hybrid DFT (HSE06) gives NbHfLuO6 (P-31c) a computed VBM–CBM gap of 5.08 eV.
hybrid DFT (HSE06) predicts that CdLiNa2F6 (P2_1/c) has a computed VBM–CBM gap of 0.91 eV.
hybrid DFT (HSE06) predicts that Np4US10 (I4/m) has a computed VBM–CBM gap of 1.96 eV.
r2SCAN+rVV10 gives Bi2Au2RbCs3 (Pm) a computed VBM–CBM gap of 1.15 eV.
DFT (r2SCAN) gives MgLu2GeO6 (R3) a computed VBM–CBM gap of 4.89 eV.
hybrid DFT (HSE06) gives IrAgF5 (C2/c) a computed VBM–CBM gap of 2.02 eV.
hybrid DFT (HSE06) predicts that Cr2RbSe4 (C2/m) has a computed VBM–CBM gap of 0.00 eV.
r2SCANh gives monazite-type SmPO4 (remark: 4f levels left out) a computed VBM–CBM gap of 7.38 eV.
hybrid DFT (HSE06) gives GaSr2SbSe5 (Cmc2_1) a computed VBM–CBM gap of 1.34 eV.
DFT (r2SCAN) gives L12 La3In (Pm-3m) a computed VBM–CBM gap of 0.00 eV. As measured, it has a band gap of 0 eV (a metal, no gap).
HISS predicts that TaMoCSe2 (P3m1) has a computed VBM–CBM gap of 0.00 eV.
hybrid DFT (HSE06) gives Li2CdI4 (I-42m) a computed VBM–CBM gap of 3.95 eV.
hybrid DFT (HSE06) predicts that a substitutionally disordered alloy of Ca3Ge0.381Sn0.619O (Pm-3m) has a computed VBM–CBM gap of 0.41 eV.
HISS+SOC predicts that 1T-SiTe2 (P-3m1) (uniaxial strain ∥ [11-20]: +2%, transverse dimensions constant) has a computed VBM–CBM gap of 0.00 eV.
hybrid DFT (HSE06) predicts that Ga2ZnSiP4 (I-42m) has a computed VBM–CBM gap of 2.17 eV.
hybrid DFT (HSE06) predicts that WC-type TaN (+1.5% biaxial strain in (10-10), no Poisson relaxation) has a computed VBM–CBM gap of 0.00 eV. Measurements on unstrained TaN (ε, hexagonal, P-62m) find a band gap of 0 eV (a metal, no gap).
hybrid DFT (HSE06) predicts that HgNa2GeO4 (Pmn2_1) has a computed VBM–CBM gap of 2.84 eV.
hybrid DFT (HSE06) predicts that Sr2Si3GeO10 (P-1) has a computed VBM–CBM gap of 5.81 eV.
hybrid DFT (HSE06) gives ZnCaF4 (Cmc2_1) a computed VBM–CBM gap of 6.88 eV.
hybrid DFT (HSE06) predicts that Cr3MnO8 (Cmc2_1) has a computed VBM–CBM gap of 2.03 eV.
DFT (r2SCAN) predicts that Pt7Ge2B2 (Cmmm) has a computed VBM–CBM gap of 0.00 eV.
DFT (r2SCAN) predicts that Ti4MgC2N3 (P3m1) has a computed VBM–CBM gap of 0.00 eV.
DFT (LDA) predicts that GeSi2 (C2/m) has a computed VBM–CBM gap of 0.45 eV.
DFT (LDA) predicts that Al2Se2Te (I4_1md) (at 4 gigapascals) has a computed VBM–CBM gap of 2.14 eV.
hybrid DFT (HSE06) predicts that V2Ta2NiCo6 (P3m1) (ε_biax = -4.5% in the (0001) plane) has a computed VBM–CBM gap of 0.00 eV.
hybrid DFT (HSE06) gives YLa7O12 (P3m1) a computed VBM–CBM gap of 5.26 eV.
PBE0 gives Mo3Ni2O8 (P6_3mc) (DFT+U geometry obtained with the r2SCAN functional) a computed VBM–CBM gap of 3.53 eV. As measured, it has a band gap of 1.7 eV (polar hexagonal A2Mo3O8 (kamiokite type), single crystal, optical transmittance).
r2SCAN+rVV10 predicts that PbInNpCl6 (P-31c) has a computed VBM–CBM gap of 1.90 eV.
hybrid DFT (HSE06) gives AlCuSeS (Cc) a computed VBM–CBM gap of 2.69 eV.
DFT (r2SCAN) gives MoTaTi2Ge2 (Pmc2_1) a computed VBM–CBM gap of 0.00 eV.
hybrid DFT (HSE06) gives Cs2NaTmBr6 (Fm-3m) (remark: 4f levels left out) a computed VBM–CBM gap of 5.68 eV.
r2SCAN+SOC predicts that PtLiCsF6 (P312) has a computed VBM–CBM gap of 3.01 eV.